Formula; Symmetry; Functional; Remark; Result; observed
Ni7(PO4)6; C2/m; r2SCAN+U; -; calculated smallest direct gap 0.08 eV; -
C11H20AuClN4O; P-1; r2SCAN+rVV10; -; "calculated smallest direct gap 3.27 eV; calculated band gap with SOC 3.13 eV"; -
Ra(OH)Cl·2H2O; P4/nmm; HSE; -; "calculated smallest direct gap 6.34 eV; calculated band gap with SOC 6.33 eV; calculated smallest same-k valence-to-conduction gap with SOC 6.33 eV"; -
CsB9H14; P-1; HSE; -; "calculated smallest direct gap 4.74 eV; calculated band gap with SOC 4.72 eV"; -
BaMgS2; Fdd2; r2SCANh; -; "calculated smallest direct gap 4.13 eV; ρ 3.44 g/cc"; -
GeO; P2_12_12_1; HSE; -; "calculated smallest direct gap 1.68 eV; calculated band gap with SOC 1.67 eV; ρ 4.67 g/cc; energy relative to competing phases 177 meV per atom"; -
KEr(SeO4)2; P-3; HSE; 4f levels left out; calculated smallest direct gap 6.09 eV; -
Na2PdS8O26; P21/c; HSE; -; "calculated smallest direct gap 3.92 eV; calculated band gap with SOC 3.89 eV"; -
brookite (TiO2); -; HSE; -; "calculated smallest direct gap 3.87 eV; calculated band gap with SOC 3.87 eV"; band gap 3.2 eV (brookite, approximate), band gap 3.0 eV (brookite)
Rb5Li8Mg6H8F17; Amm2; HSE; -; "calculated smallest direct gap 5.43 eV; calculated band gap with SOC 3.79 eV"; -
BiNiO(AsO4); P-1; HSE; -; "calculated smallest direct gap 4.40 eV; calculated band gap with SOC 4.18 eV"; -
CoAs2Te2O10; P-1; r2SCAN+U; -; "calculated smallest direct gap 2.87 eV; calculated band gap with SOC 2.72 eV"; -
Ba4Mg(CN2)4F2; I-4; HSE; -; calculated smallest direct gap 5.00 eV; -
ZrOSe; P213; HSE; -; "calculated smallest direct gap 3.61 eV; ρ 6.27 g/cc; energy relative to competing phases 43 meV per atom"; -
RbNi2Se3; R-3m; HSE; -; "calculated smallest direct gap 1.09 eV; calculated band gap with SOC 0.97 eV"; -
NiCO3·5H2O; P-1; HSE; -; calculated smallest direct gap 5.44 eV; -
CaCu2O3; Cmmm; HSEsol; -; "calculated smallest direct gap 3.51 eV; ρ 5.13 g/cc; energy relative to competing phases 29 meV per atom"; -
CsInI4; P2_1/c; HSE; -; "calculated smallest direct gap 3.15 eV; calculated band gap with SOC 2.94 eV; calculated smallest same-k valence-to-conduction gap with SOC 2.94 eV"; -
Na2PbP2O7; P-1; HSE06+D3; -; "calculated smallest direct gap 5.64 eV; calculated band gap with SOC 5.32 eV; ρ 4.63 g/cc; energy relative to competing phases -9 meV per atom"; -
SrOsO3; C2/m; HSE; -; calculated smallest direct gap 2.35 eV; -
SrBi4Te7; P-3m1; HSE; -; "calculated smallest direct gap 0.80 eV; calculated band gap with SOC 0.00 eV"; -
Ag2AmBr8; C2/m; r2SCAN+rVV10; -; "calculated smallest direct gap 0.25 eV; calculated band gap with SOC 0.24 eV"; -
Rb2Ag2ZrS4; C222; HSE; -; "calculated smallest direct gap 3.42 eV; calculated band gap with SOC 2.95 eV"; -
CdZnSe2; P-4m2; GW (G0W0 from r2SCAN); -; "calculated smallest direct gap 2.12 eV; Z_VBM 0.77; CBM quasiparticle weight Z 0.80; calculated band gap with SOC 2.00 eV; calculated smallest same-k valence-to-conduction gap with SOC 2.00 eV"; CdZnSe2 (alloy, F-43m): band gap 2.1 eV (experimental value quoted from Adachi's 2009 compilation)
Cu2S; Imm2; HSE; -; "calculated smallest direct gap 0.39 eV; calculated band gap with SOC 0.39 eV; calculated smallest same-k valence-to-conduction gap with SOC 0.39 eV"; "Cu2S (phase not stated): band gap 1.2 eV; Cu2S (γ): smallest direct gap 1.7 eV (film, 300 K, transmission and reflection)"
CuSbS2; C2/c; HSE; -; "calculated smallest direct gap 1.99 eV; calculated band gap with SOC 1.89 eV; calculated smallest same-k valence-to-conduction gap with SOC 1.97 eV"; "CuSbS2 (Pnma): band gap 1.5 eV (direct, p-type); CuSbS2 (phase not stated): smallest direct gap 1.69 eV (4 K, optical absorption)"
C13H13N3O2S; P-1; HSE; -; "calculated smallest direct gap 3.62 eV; calculated band gap with SOC 3.59 eV"; -
Nd2ZrSe5; Pnma; HSE; 4f levels left out; calculated smallest direct gap 1.40 eV; -
AgPSe3; C2/m; GW (G0W0 from r2SCAN); -; "calculated smallest direct gap 1.76 eV; Z_VBM 0.75; CBM quasiparticle weight Z 0.75; calculated band gap with SOC 1.57 eV; calculated smallest same-k valence-to-conduction gap with SOC 1.76 eV"; -
K2UTe3; C2/m; HSE; -; calculated smallest direct gap 2.08 eV; -
Li2HfSe2S; Immm; HSE; -; "calculated smallest direct gap 1.97 eV; calculated band gap with SOC 1.50 eV; calculated smallest same-k valence-to-conduction gap with SOC 1.95 eV"; -
In3SbS6; P21/m; HSE; -; "calculated smallest direct gap 2.32 eV; calculated band gap with SOC 2.25 eV; calculated smallest same-k valence-to-conduction gap with SOC 2.28 eV"; -